Computed values

Calculations on α-Pt₂Si (+2.25% uniaxial strain along [100]) with GGA-PBEsol yield an electron-phonon coupling constant λ of 0.280 and an electrons' mean free path at 300 K of 34.66 nm.
Calculations on NaW3Se9 [P1] with r2SCAN+rVV10 yield a density of 6.86 g/cm³, an energy above competing phases of 70 meV/atom, a cohesive energy of 4.41 eV/atom and a states at Fermi level of 0.07 per eV per atom.
Calculations on rhombohedral LaAlO3 [R-3c] (at 1.5 GPa) with r2SCAN meta-GGA yield a theoretical band gap of 4.6 eV. Experiment gives LaAlO3 (R-3c) at ambient pressure a band gap of 5.6 eV (single crystal, optical measurement).
Calculations on diamond cubic Sn (+0.5% biaxial strain in the (001) plane) with GGA-PBE yield a volume of 37 Å³/atom. Measurements on unstrained Sn (Fd-3m) find a volume of 34.19 Å³/atom (diffraction).
With r2SCAN meta-GGA, we obtain for MgScGaO₄ [R3m] a net moment of 0.0 μB/atom.
Calculations on RbSrAs [Pnma] with r2SCAN+rVV10 yield a density of 3.91 g/cm³, an energy above competing phases of -59 meV/atom and a cohesive energy of 2.94 eV/atom.
Calculations on ArTl₂F₆ [Fm3̄m] with r2SCAN meta-GGA yield a density of 5.74 g/cm³, an energy above competing phases of 80 meV/atom and a cohesive energy of 2.76 eV/atom.
With GGA-PBEsol, we obtain for β-SiC (+5.4% shear strain between [001] and [110]) a hole mass (harmonic mean over directions) of 0.519 m_e, an energy relative to the unstrained cell of 22.96 meV/atom and a shear stress of 13.15 GPa. Experiment gives unstrained SiC (3C, F-43m) a hole mass of 0.45 m_e.
Calculations on KHgCl₃ [P4/mmm] with DD-r2SCANH with spin-orbit coupling yield a theoretical band gap of 3.6 eV.
With vdW-DF-cx, we obtain for GeSiC₂ [P4̄m2] (-0.5% uniaxial strain along [001]) a hole mass (harmonic mean over directions) of 0.408 m_e, an energy relative to the unstrained cell of 0.245 meV/atom and a uniaxial stress, positive in tension of -1.359 GPa.
Calculations on Sn3F8 [C2/m] with r2SCAN with independent particles and HSE06's gap yield an electronic permittivity by independent particles of 2.79, a Abbe number of 28.6, a spread of the onset of absorption between polarisations of 0.09 eV, a limiting solar efficiency of a film 500 nm thick of 0.0 % and an absorption coefficient at 589 nm of 0.00 per μm.
Calculations on SrPo [Fm3̄m] with r2SCAN+rVV10 yield an energy of formation of -1.8 eV/atom.
Calculations on BaSnS₂ [Pmn2₁] with r2SCAN+rVV10 yield a net moment of 0.0 μB/atom.
With WC, we obtain for SrSi₂ [P3̄m1] an elastic constant C13 of 31.55 GPa, an elastic constant C33 of 70.22 GPa, an elastic constant C44 of 45.16 GPa, a Drude plasma energy (mean over directions) of 3.301 eV, a Drude plasma energy (in the basal plane) of 3.563 eV and a Drude plasma energy (along c) of 2.701 eV.
Calculations on Mg₅SnSb₂ [R3̄m] with r2SCAN+rVV10 yield a mean electron mass of 0.21 m_e.
With PBEsol+Gutzwiller, we obtain for TiSb2 [I4/mcm] a mass enhancement by the Gutzwiller approximation of 1.07, an electronic heat capacity coefficient γ by the Gutzwiller approximation, per formula unit of 1.7 mJ/(mol K²) and a root-mean-square local moment along one axis by the Gutzwiller approximation, on the most magnetic site of 1.59 μB.
With r2SCAN meta-GGA, we obtain for tetragonal scheelite BiVO₄ a static permittivity of 75. As measured, BiVO4 (C2/c) has a static permittivity of 68 (polycrystal, microwave measurement at 5 GHz).
With PET-OMAD-S (machine-learned potential), we obtain for Si3Ge2Sn [Imm2] (remark: without LO-TO splitting) a top optical phonon of 450 cm-1.
With r2SCAN+rVV10, we obtain for Lu₃InSe₆ [C2/m] a volume of 26 Å³/atom.
With r2SCAN meta-GGA, we obtain for BC6 [R-3] a net moment of 0.0 μB/atom.
With GGA-PBEsol, we obtain for BaPbSn₄ [P6/mmm] (wavelength: 800, thickness: 10) a least plasma energy over polarisations of 4.02 eV, a ratio of the second-greatest to the greatest of the three principal plasma energies of 1, a reflectance at 800 nm of 71 %, a plasmonic quality −ε1/ε2 at 800 nm of 0.61, a lightness L* of 88 and a redness a* of -1.
Calculations on TiNiSi [F-43m] (+1.2% uniaxial strain along [001]) with DFT-LDA yield a hole mass (harmonic mean over directions) of 1.137 m_e and an energy relative to the unstrained cell of 1.365 meV/atom.
With r2SCAN+rVV10, we obtain for RhPtAg₂Cd₄ [P4/mmm] a shear modulus of 31 GPa and a Young's modulus of 85 GPa.
With PET-OMAD-S (machine-learned potential), we obtain for Na₄MgAu [I422] an energy of formation of -0.1 eV/atom.